Computed values

Calculations on amorphous Fe74Zr13Co6Si7 with r2SCAN meta-GGA (remark: a learned potential made the glass; some cells are partly ordered) yield a mass density of 7.35 g/cm^3.
Calculations on FePd4Pt3 (Pmmn) with r2SCAN meta-GGA yield an iron electric field gradient (Vzz) of 0.50 ×10²¹ V/m².
With HSE06 hybrid DFT, we obtain for Mo2IrCo (P4/mmm) (remark: doubtful: it includes the strain energy of another functional's geometry) an E_form of 0.0 eV per atom.
With HSE06 + SOC, we obtain for holes in SrSeO3 (Pnma) a thermoelectric power at 600 K and a carrier density of 1e+18 cm⁻³ of 782 μV/K, a thermoelectric power at 600 K and a carrier density of 1e+19 cm⁻³ of 584 μV/K, a thermoelectric power at 600 K and a carrier density of 1e+20 cm⁻³ of 386 μV/K and a thermoelectric power at 600 K and a carrier density of 1e+21 cm⁻³ of 189 μV/K.
Calculations on HgCu2SiTe3S (Cm) with r2SCAN and r2SCAN+rVV10 yield an optical dielectric constant of 12.2, an ε_ion of 4.20, a n of 3.50, a refractive index anisotropy (Δn) of 0.420, a sub-bandgap reflectance of 0.308 and an electronic part of the polarisability (αel) of 38.0 Å³ per formula unit.
Calculations on Ba3Ge2S7 (P2_1/c) with an optimally tuned hybrid (PBE-based) yield a tuned short-range Fock exchange fraction α of 32.3 % and a spread of the Wannier function used for tuning of 2.36 Å².
Calculations on the (111) facet of Mn3Ge5Br16 (C2/m) with r2SCAN meta-GGA (remark: perhaps lowered by a distortion) yield a surface energy of 0.1 J m-2.
With HSE06 hybrid DFT, we obtain for C6H23N3NiO7Te (P-1) a largest atomic spin magnetic moment of 1.733 μ_B.
With r2SCAN meta-GGA, we obtain for W3Nb2HfMgLi2O18 (P3) a largest squared coupling factor of the longitudinal thickness mode of 35.5 %, a piezoelectric charge coefficient d33 along the direction of its maximum of 54.3 pC/N, an e33,max of 5.24 C/m2, a max. clamped-film piezoelectric constant e31,f of 5.47 C/m2, a piezoelectric voltage coefficient g33 along the direction of its maximum of 84.8 mV m/N and a max. harvester FoM e31,f²/ε of 63.8 GPa.
Calculations on K2SrBr4 (Pbam) (ion: Mn2+, site: Sr) with a hybrid's calculation of manganese's light (HSE06 ΔSCF on r2SCAN+U's structure, scaled to measurement) yield a Mn²⁺ emission energy of 2.1 eV.
With PBEsol + SOC, we obtain for BaIrGe3 (I4mm) a bulk resistivity at room temperature of 29 micro-ohm cm.
With HSE06 hybrid DFT, we obtain for P on N's site next to S on N's site in wurtzite GaN (P63mc) a net spin moment at charge +1 of 0 μ_B.